Simulation summary

Formula  Symmetry  System  Method  Remark  Result  measured
hexagonal lanthana  P-3m1  substitutional nitrogen on the oxygen site complexed with substitutional silicon on the lanthanum site (N_{O}–Si_{La})  DFT-HSE06  the host may rearrange around N_O(+2)  association energy ((N_{O}-Si_{La})^{•••} formed from N_{O}^{••} + Si_{La}^{•}, > 0 is attractive) 0.60 eV  -
LaRhCu  Imma  -  DFT-r2SCAN  -  wavelength at the reflectance minimum 600 nm; reflectivity at the dip 52 %  -
SrPtSi3  I4mm  -  DFT-r2SCAN  -  Tc assuming an effective Coulomb repulsion μ* of 0.10 2.9 K; Tc assuming an effective Coulomb repulsion μ* of 0.16 0.85 K  -
AgSnP2Se6  C2  -  r2SCAN+rVV10  -  layer exfoliation energy 17.5 meV/Å^2; energy per atom required to isolate a layer from the bulk 66 meV atom⁻¹; N(EF) of the monolayer 0.46 per eV per atom; monolayer work function 5.13 eV; geometric thickness of one layer (without vdW radii) 3.54 Å  -
junction between AlN and InAlN (In fraction 0.1875) (substrate: AlN(0001))  -  -  HSE06+SOC  this method failed a lab check: barrier for holes  hole barrier from the first layer into the second layer -0.742 eV  -
Mg2CuAs2O8  P-1  -  PBEsol+DMFT  -  max. long-lived d moment (PM state) 0.856 Bohr magnetons; largest instantaneous d-shell moment m_inst 0.938 Bohr magnetons  -
CuAl5Te8  F-43m  -  r2SCAN+rVV10  -  average volume per atom 26.9 Å³ per atom  -
Mg2SiO4  P-3m1  F on O's site, site 6i at 0.19 0.81 0.22  r2SCAN with HSE06 band edges  -  full width at half maximum of the emission band at 300 K for hole capture at charge -1 0.92 eV  -
BaZn2Si2  I4/mmm  neutral barium vacancy (V_{Ba}), simulation box of 25 atoms  DFT-PBEsol  -  electronic DOS in a window of about ±0.4 eV centered on the Fermi energy 0.267 states/eV per atom  -
RbCdMnBr5  C2/c  -  r2SCAN+U+rVV10  -  E(VB) − E(VB−1) in the spin channel of the valence-band maximum 0.00 eV  -
Cs6Mn3Cl14  P3  -  r2SCAN+U+rVV10  -  effective hole mass parallel to the ab plane 44 m₀; hole effective mass along c 18 m₀  -
RbPbScBr6  P-31c  -  r2SCAN+rVV10  -  E_hull 41 meV atom⁻¹; cohesive energy 3.54 eV per atom; calculated density 4.09 g/cc; formation energy per atom including spin-orbit coupling -1.615 eV per atom  -
epsilon-Ag3Sn  Pmmn  +2% biaxial strain in the (001) plane, other dimensions held  DFT-PBEsol  -  lowest zone-centre optic mode frequency (negative when imaginary) 62.74 1/cm  -
AgZn4Ga  C2/m  -  DFT-r2SCAN  -  bare conduction-electron plasma energy Ep 8.12 eV; lowest of the three principal unscreened plasma energies 7.89 eV; first (lowest) plasmon energy 12.05 eV; −ε1/ε2 at 633 nm 1.0; solar-weighted absorptance of an optically thick sample 20 %; visible light transmission (VLT) through a 10 nm film 13 %  -
tetragonal PbTiO3  P4mm  +3% shear strain between [110] and [001]  DFT-PBEsol  doubtful: it relaxed to a cell whose proportions differ from the given one's by over 8%  lowest zone-centre optic mode frequency (negative when imaginary) 94.41 1/cm  -
LaWF6  Fm-3m  -  SevenNet-0 (machine-learned potential)  -  bulk modulus K 87 GPa  -
ZnSnTeO6  P-31c  -  DFT-r2SCAN  -  C11 323 GPa; C12 148 GPa; C13 134 GPa; C33 261 GPa; C44 122 GPa; C15 9.4 GPa  -
calcium peroxide  C2/c  +1% uniaxial deformation along [010]  DFT-HSE06  -  calculated smallest direct gap 5.328 eV  -
BaFeO3  I4/mmm  -  DFT-HSE06  the magnetic order is undecided  largest atom-resolved magnetic moment 3.29 Bohr magnetons; volume magnetization μ0M 0.76 T; ferromagnetic stabilization energy relative to the lowest competing magnetic order 1 meV per magnetic atom  BaFeO3 (cubic perovskite, Pm-3m): saturation moment per atom = 0.7 μB (powder, in a saturating field, magnetisation)
Hf2SiAs3  P-4m2  -  DFT-r2SCAN  -  Hf 5d electron count per atom (filled states) 3.1; centre of gravity of the occupied Hf 5d states with respect to the Fermi energy -3.09 eV; Si 3p electron count per atom (filled states) 2.7; As 4s electron count per atom (filled states) 1.5; centre of gravity of the occupied As 4s states with respect to the Fermi energy -11.17 eV; As 4p electron count per atom (filled states) 3.5  -
Mg4B6O12S  I-43m  -  DFT-r2SCAN  -  dimensionless Fröhlich coupling strength for electrons 2.16; Eb (electron polaron) 185 meV; e⁻ polaron eff. mass 0.77 m₀; hole polaron coupling constant (Froehlich alpha) 4.85; polaron binding energy for holes 435 meV; hole-polaron mass m_pol 11 m₀  -
C10H8CoN6O4S2  P-1  -  r2SCAN+rVV10  -  phonon cutoff frequency 3229 1/cm; highest LO phonon frequency at Γ 3228 1/cm; ⟨ωph⟩ 930 1/cm; Debye temperature θD from the average phonon frequency 1783 K; largest phonon DOS gap 1039 1/cm; zero-point energy correction 172.9 meV atom⁻¹  -
Zn2Ga3  C2/m  -  DFT-r2SCAN  -  Im ε_inter at ħω = 3 eV 7.2; Im ε_inter at ħω = 5 eV 1.3  -
film of Sc on HfSiO4  -  -  DFT-r2SCAN  a learned potential made the glass  workfunction of the detached gate metal 2.99 eV; unrelaxed work of adhesion 3.91 J/m²  -
CaF2-type PtGa2  -  (110)-oriented surface, half a layer of PtGa2 termination above PtGa2  DFT-r2SCAN  -  half the trace of the surface stress tensor (tensile positive) 0.6 N/m  -
ScMg2Ag8  C2/m  -  DFT-r2SCAN  -  abs. cross section per particle volume (small sphere in water, 400–700 nm) 17 μm²/μm³; abs. cross section per particle volume (small sphere in water, 700–1350 nm) 3.4 μm²/μm³  -
Ca3Ag2AuIn3  P-62m  -  DFT-r2SCAN  -  Vzz(Ca) 0.25 ×10²¹ V/m²; EFG asymmetry (Ca) 0.31; absolute value of the nuclear quadrupole coupling constant of calcium 0.244 MHz; highest nuclear quadrupole resonance frequency of calcium 0.052 MHz; Vzz(Ag) 11.8 ×10²¹ V/m²; EFG asymmetry (Ag) 0.00  -
NiRhPb3  Pnma  (100) surface  DFT-r2SCAN  -  r2SCAN energy change on adsorption of H2S without dissociation -0.15 eV  -
Ca4PtZn  C2/c  -  DFT-r2SCAN  elastically unstable  C46 3.8 GPa  -
La6As3P2Se  C2/m  -  r2SCAN+rVV10  -  C44 72.6 GPa; C55 38.5 GPa; C66 34.6 GPa; C15 17.8 GPa; C25 -9.4 GPa; C35 -7.5 GPa  -
C5H9CdClN2S3  P-1  (001)-oriented surface, H (out of CH2) termination above H (out of CH), C (out of CH), CH (out of CH2) and 2 H, from the bulk band edges  DFT-HSE06  -  conduction band minimum below the vacuum level 0.62 eV  -
silver antimony selenide  I41/amd  -  DFT-r2SCAN  -  Ag 4d electron count per atom (filled states) 9.9; centre of gravity of the occupied Ag 4d states with respect to the Fermi energy -3.76 eV; Sb 5s electron count per atom (filled states) 1.9; centre of gravity of the occupied Sb 5s states with respect to the Fermi energy -9.03 eV; Sb 5p electron count per atom (filled states) 2.5; Se 4p electron count per atom (filled states) 4.6  -